Simulation summary

Nb3Br7Cl (P3m1, #156); r²SCAN+rVV10 shifted to the HSE06 gap; refractive index at long wavelengths: 2.68; electronic permittivity: 7.19; refractive index at 589 nm: 2.30; birefringence at long wavelengths: 0.525; birefringence at 589 nm: 0.027; onset of direct absorption at 1 per μm: 1.26 eV
InAl2BN4 (P-42m, #111), at a pressure of 10 GPa; HSE06; theoretical smallest direct gap: 3.580 eV
LiZr2N3 (P-3m1); HSE06; net magnetic moment: 0.00 μB per atom
Zr2Al3 (Fdd2, #43); r2SCAN; formation energy: -0.57 eV per atom [lab value: formation enthalpy = -270 kJ/mol (Knudsen effusion)]
W0.103Mo0.897S2 (R3m, #160), statistically disordered mixed crystal; r²SCAN+rVV10; formation energy: -0.98 eV per atom
TlScTe2(10-17) slab (R-3m, #166); r²SCAN+rVV10; surface energy: 0.41 J/m²
HfZrSb (P4/nmm); r2SCAN; states at the Fermi level: 0.64 per eV per atom
LaAg4Sn (F-43m); r2SCAN; states at the Fermi level per eV per atom of its element (La 5d): 0.96; states at the Fermi level per eV per atom of its element (La 4f): 0.14; states at the Fermi level per eV per atom of its element (Ag 4d): 0.045; states at the Fermi level per eV per atom of its element (Sn 5s): 0.13; states at the Fermi level per eV per atom of its element (Sn 5p): 0.35
4H-ZnS (P63mc); phonons at Γ and the response to a field (r²SCAN); static permittivity, as AMSET was given it: 8.5; polar phonon's effective energy: 42 meV
Hf5Ge4 (Pnma, #62), at T = 600 K; r2SCAN; frequency below which heat is carried in 100 nm grains (50%): 49 cm-1; frequency below which heat is carried in 100 nm grains (90%): 105 cm-1
Yb(BH4)2 (Fddd); r2SCAN; theoretical least direct gap with spin-orbit coupling: 0.16 eV
tetragonal AgInSe2(110)/cubic BAs(110); r²SCAN+rVV10 with HSE06 band edges; valence offset (film less substrate): -0.56 eV; conduction offset (film less substrate): -1.43 eV
Al4PAs3 (R3m); r2SCAN; mean electron effective mass: 0.32 electron masses
HfTi2C3 (P3m1, #156); PBEsol; bulk modulus: 168 GPa
UZr2S6 (P-31m, #162); r²SCAN+rVV10; volume: 24.4 Å³ per atom
CuCNS (P6_3mc, #186), Co replacing Cu, substitution level 1/8; r2SCAN; net spin moment of the cell: 2 μB; largest spin moment on one atom: 1.685 μB
Sc4As3Se (Cmmm), I substituting for Se, 1 in 4; r²SCAN+D3(BJ)-ATM; density of states within about 0.4 eV of the Fermi level: 0.306 states/eV per atom
PtP2O6 (Pmna, #53), hole carriers; r²SCAN with spin–orbit coupling (remark: The holes are so heavy that they may hop rather than move in bands, which the calculation assumes); highest power factor over relaxation time (300 K): 13 ×10¹⁰ W/(m K² s); highest power factor over relaxation time (600 K): 14 ×10¹⁰ W/(m K² s); highest power factor over relaxation time (900 K): 13 ×10¹⁰ W/(m K² s)
TbAu3In2 (P6_3/mmc, #194); PBEsol; density: 13.19 g/cm³; energy above competing phases: 35 meV/atom; states at Fermi level: 0.26 per eV per atom
argutite (germanium(IV) oxide), Sb replacing Ge complexed with Sb replacing Ge; HSE06; binding energy (positive if they attract) (Fermi level at the valence band's top): -0.41 eV; binding energy (positive if they attract) (Fermi level at mid-gap): -0.41 eV; binding energy (positive if they attract) (Fermi level at the conduction band's bottom): -0.41 eV; binding energy (positive if they attract) (between neutral defects): -0.41 eV
perovskite LaRhO3(110) on top of tetragonal SrCu2O2(100); r²SCAN+rVV10; work of separation: 1.90 J/m²; shortest distance across: 1.86 Å; interface dipole: -0.06 eV
BaCa(O2)2(001) slab (P-1, #2), outermost layer a half-occupied layer of O, subsurface Ba, from the bulk band edges; HSE06; surface electron affinity: -0.43 eV
Cs2PoI6 (Fm-3m, #225), +4.5% biaxial strain in (110), no Poisson relaxation; optB88-vdW; energy relative to the unstrained cell: 15.97 meV/atom; mean in-plane stress, positive in tension: 1.024 GPa
La6Ag5Ga (Immm, #71); r2SCAN; resistivity times mean free path along worst axis: 21.6 ×10⁻¹⁶ Ω m²
PdCo8 (I4/mmm), +3% biaxial strain in the (001) plane, other dimensions held; MEAM (force field); lowest optical phonon at the zone centre (negative if imaginary): 139.1 cm⁻¹
Hg2SnF8 (C2/m, #12); r2SCAN; hole mass (along c): 1.1 m_e
Sc3IrIn2Al3 (P-62m); LDA+SOC; density of states within about 0.2 eV of the Fermi level: 0.403 states/eV per atom
Ca4Al6O13 (I-43m), Mo substituting for Ca, 1 in 8; r2SCAN; net spin moment of the cell: 2 μB
TiC (P63/mmc), at 6 GPa; PBEsol+DMFT; largest lasting moment of a d shell in the paramagnet: 0.051 μB; largest instantaneous moment of a d shell: 1.467 μB; mass enhancement of the quasiparticles: 1.054
ScS (P63/mmc); LDA; formation energy: -2.12 eV per atom [lab value: ScS (Fm-3m): formation enthalpy = -413 kJ/mol (powder, 298 K, mass-loss Knudsen effusion)]
Y2Ga3Ge (Pmm2); r2SCAN; mean Bader basin volume (Y): 16.8 Å³; mean Bader basin volume (Ga): 21.7 Å³; mean Bader basin volume (Ge): 24.7 Å³
YMn2PN (Cmcm); r2SCAN; shear modulus: 85.1 GPa; Young's modulus: 204 GPa; Poisson ratio: 0.20; density: 5.81 g/cm³; hydrostatic bulk modulus: 112 GPa; universal anisotropy index: 0.14